| Formula | Symmetry | System | Method | Remark | Result | measured |
|---|---|---|---|---|---|---|
| TcSi | P-6m2 | - | DFT-PBEsol | - | electrical resistivity due to phonon scattering at room temperature along the least resistive direction 11.43 micro-ohm cm; electrical resistivity anisotropy ratio (max/min) 4.03; electrical resistivity of a square nanowire 8 nm wide at room temperature 20.0 micro-ohm cm | - |
| Li₃GaBr₄ | #221 | - | hybrid DFT (HSE06) | - | calculated band gap 1.07 eV | - |
| Cs₂CuBeF₆ | #7 | - | DFT (r2SCAN) | - | calculated band gap 1.49 eV | - |
| Mn3Re2Cl14 | C2 | - | r2SCAN+rVV10 | - | cell volume per atom 22.7 Å3/atom | - |
| RuRhAl₂ | - | (110) thin film, ≈10 Å thick, Al → Ge substitution at the outermost Al sites | DFT (r2SCAN) | - | DOS near EF (about ±0.2 eV) 0.417 states/eV per atom | - |
| B2 TaRu | #221 | - | r2SCAN, from the Fermi surface | - | average plasma frequency ωp 6.41 eV | - |
| hexagonal K₃Bi | #194 | - | DFT (r2SCAN) | - | ρ 2.99 g/cm^3; E_hull (compound itself excluded from the hull) -113 meV/atom; atomization energy per atom 1.72 eV/atom | density = 2.98 g/cm³ (hexagonal, calculated (X-ray) density) |
| Ba2NH | R-3m | -0.5% biaxial strain in the (0001) plane | HSE06@PBE | - | calculated band gap 1.99 eV | - |
| ZrNb₂C₃ | #164 | - | DFT (LDA) | - | DOS near EF (about ±0.2 eV) 0.311 states/eV per atom | - |
| KCaBi | #62 | - | hybrid DFT (HSE06) | - | calculated band gap 1.42 eV | - |
| KNa₃AgF₅ | #160 | - | r2SCAN+U | - | calculated band gap 2.88 eV | - |
| 1T-MoS₂ | - | - | r2SCAN+D4 | - | net magnetization 0.00 Bohr magnetons per atom | - |
| Pd | - | (001) biaxial strain, ε = -1% | PET-OMat-S (machine-learned potential) | - | cell volume per atom 15.3 Å3/atom | unstrained Pd (Fm-3m): volume = 14.71 Å³/atom (diffraction) |
| GaAlO3 | R3m | sheet, 1 layer | DFT (LDA) | doubtful: the reference from which the result counts may be unsound | cleavage energy Ecl 0.98 J/m^2 | - |
| SnGe₇Si₄ | #8 | - | GFN1-xTB (tight binding) | - | lowest optical-branch frequency at the BZ center (negative for an imaginary mode) 37.64 cm^-1 | - |
| SnS | #131 | - | SCAN | - | DOS near EF (about ±0.2 eV) 0.507 states/eV per atom; average electron speed at the Fermi level 4.627 10⁵ m/s | - |
| K₂SrBe₂F₈ | #166 | - | r2SCAN+rVV10 | - | cell volume per atom 12.8 Å3/atom | - |
| B1 MgSe | - | - | DFT (LDA) | - | electron effective mass 0.28 m0 | - |
| HfSSe | #160 | ultrathin sheet, 1L | PBE+D3(BJ) | - | cleavage energy Ecl 0.41 J/m^2 | - |
| Mg3ZnS3Se | Pmm2 | -3% biaxial strain in the (001) plane, other dimensions held | HSE06@PBE | - | calculated Eg^dir 3.865 eV | - |
| MnV₃O₂(OH)₉·H₂O | #1 | - | r2SCAN+U+rVV10 | - | ρ 3.22 g/cm^3; E_hull (compound itself excluded from the hull) 27 meV/atom | - |
| AuLaSSe | #38 | at 1 GPa | DFT-PBE | - | DOS near EF (about ±0.2 eV) 0.209 states/eV per atom; average electron speed at the Fermi level 9.038 10⁵ m/s | - |
| NaIn₂AlF₆ | #225 | - | PBEsol, from the elastic constants | - | longitudinal sound velocity vl (polycrystalline average) 3.83 km/s; polycrystalline transverse sound velocity 1.69 km/s; Debye temperature (TD) derived from the elastic tensor 232 K | - |
| SrGa₂AsH₂ | #1 | - | a fit to the RPA's screening (on r2SCAN's bands) | - | inverse screening radius 1.16 Å⁻¹ | - |